Q: What unit cell volume has been measured for TeH12C4Se2Br4 (P21/c, 46 atoms per cell, 100 K, diffraction)?
A: 712.7 Å³.

Task: give the experimental result for CuI (zincblende, F-43m, Z = 4).
Answer: unit cell volume 222.5 Å³